crystal	symmetry	system	method	mean atomic volume [Å³/atom]	observed
hexagonal Mn2PoTe	P-6m2	-	r2SCAN+rVV10	25	-
tetragonal PbAl7	P4/mmm	-	PBEsol	18	-
Co	Im-3m	-	r2SCAN	11	Co (Fm-3m): volume 11.13 Å³/atom (diffraction)
niobium gallium carbide MAX phase	P6_3/mmc	-	PBEsol	14	-
monoclinic NaScCl4	P2/m	-	HSE06+D3	24	NaScCl4 (Pbcn): volume 25.52 Å³/atom (diffraction)
Ge2As2Te5	P-3m1	-1% biaxial strain in the (0001) plane	LDA	26	-
hexagonal Hf3Zr3ReBi2	P-62m	-	r2SCAN	22	-
rhombohedral lanthanum aluminum oxide	R-3c	P = 4 GPa	PBEsol	11	LaAlO3 (R-3c) at ambient pressure: volume 11.05 Å³/atom (diffraction)
Ti2AlC MAX phase	P63/mmc	+0.75% biaxial strain in the (0001) plane	PBE	14	-
rhombohedral SiTaC2	R-3m	-	PET-MAD-S 1.6 (machine-learned potential)	10	-
tetragonal Mg2AgSn2	I4_1/amd	under biaxial strain of +0.75% in the (100) plane	SevenNet-l3i5 (machine-learned potential)	24	-
rhombohedral GeTiO3	R-3	-	rev-vdW-DF2	14	-
tetragonal beryllium imide	P4/nmm	-	r2SCAN+rVV10	7	-
NiSi3P4	I-42m	-1% biaxial strain in the (001) plane	LDA	17	unstrained NiSi3P4 (I-42m): volume 17.22 Å³/atom (diffraction)
trigonal Sc3Rh2Au	P-3m1	-	rSCAN	18	-
monoclinic Ga2AlN3	Cm	under biaxial strain of +1.5% in the (100) plane	PBEsol	11	-
tetragonal Zr2Pt	I4/mcm	-	r2SCAN	20	-
hexagonal Pt2CuB2	P6_3/mmc	-	r2SCAN	12	-
rhombohedral NdSn5Sb4	R-3m	-	PBEsol	29	-
antiperovskite Cr3PtN	-	-	PBE	12	-
Cs3Bi	Fm-3m	-	PBEsol	49	-
tetragonal Mn2MoO4	P4_122	-	r2SCAN+U	12	-
hexagonal TiCuAl2	P-6m2	-	EAM (force field)	16	-
Li2SnTeO6	Pnn2	-	r2SCAN	11	volume 10.89 Å³/atom (diffraction)
tetragonal Cs2SnCl4	I4/mmm	-	HSEsol	37	-
antifluorite Li2Te	Fm-3m	-	PBE	23	volume 22.93 Å³/atom (diffraction)
monoclinic HgGa2Te2Cl4	P2/m	-	optB86b-vdW	30	-
orthorhombic CeZr2O6	Pmmn	-	r2SCAN+rVV10	12	-
orthorhombic CuMnTe2	Pna2_1	-	r2SCAN	28	-
orthorhombic ZrNiB4	Cmmm	-	r2SCAN	9	-
1T-tin(IV) sulfide	-	-	PBE+D3	23	-
PdTe2	P-3m1	-1.2% biaxial strain in the (0001) plane	PBEsol	24	unstrained PdTe2 (P-3m1): volume 23.90 Å³/atom (113 K, diffraction)